When Yb2Te5O13 (P-1, 40 atoms per cell, diffraction) is measured, the cell volume V is 600 Å³, or 15.00 Å³ per atom. Researchers measured Nd4Se3N2 (C2/c, 36 atoms per cell, diffraction) and found that its cell volume V is 844.9 Å³, or 23.47 Å³ per atom. Researchers measured MgPdF6 (LiSbF6 type, R-3, hexagonal axes, 24 atoms per cell) and found that its cell volume V is 289.5 Å³, or 12.06 Å³ per atom. Researchers measured Tl6SeI4 (P4/mnc, 22 atoms per cell, diffraction) and found that its cell volume V is 815 Å³, or 37.04 Å³ per atom. When NbIr3 (Pm-3m, Z = 1, diffraction) is measured, the cell volume V is 58.86 Å³, or 14.72 Å³ per atom. Researchers measured EuPd3S4 (NaPt3O4 type, Pm-3n, 16 atoms per cell, powder diffraction) and found that its cell volume V is 297.4 Å³, or 18.59 Å³ per atom. Researchers measured C10H10Ru (Pnma, Z = 4, single crystal, 290 K, single-crystal X-ray diffraction) and found that its cell volume V is 816.4 Å³, or 9.72 Å³ per atom. When GdOOH (tetragonal, P-421m, Z = 4) is measured, the cell volume V is 177.6 Å³, or 11.10 Å³ per atom. Researchers measured TiGaCo2 (Fm-3m, Z = 4, diffraction) and found that its cell volume V is 200 Å³, or 12.50 Å³ per atom. Researchers measured FeCr2O4 (spinel, Fd-3m, 56 atoms per cell, powder, crystallite size 80 nm, X-ray diffraction) and found that its cell volume V is 588.1 Å³, or 10.50 Å³ per atom. When NaCl (rocksalt (B1), Fm-3m, 8 atoms per cell, possibly corrected for zero-point motion) is measured, the cell volume V is 175.6 Å³, or 21.95 Å³ per atom. When DyMnO3 (Pnma, Z = 4, diffraction) is measured, the cell volume V is 227.6 Å³, or 11.38 Å³ per atom.